triclinic BiCoSi₂ (No. 2) by r²SCAN+rVV10 -> atomic volume 19 A^3/atom
B2 AuCs by r²SCANh -> atomic volume 39 A^3/atom [expt.: volume = 38.60 Å³/atom (293 K, diffraction)]
rhombohedral HfN₄Si₂ (No. 166) by DFT-r2SCAN -> atomic volume 11 A^3/atom
tetragonal O₃RuSr (No. 140), at 3 gigapascals by SevenNet-l3i5 (machine-learned potential) -> atomic volume 12 A^3/atom [expt.: O3RuSr (Pnma) at ambient pressure: volume = 12.08 Å³/atom (diffraction)]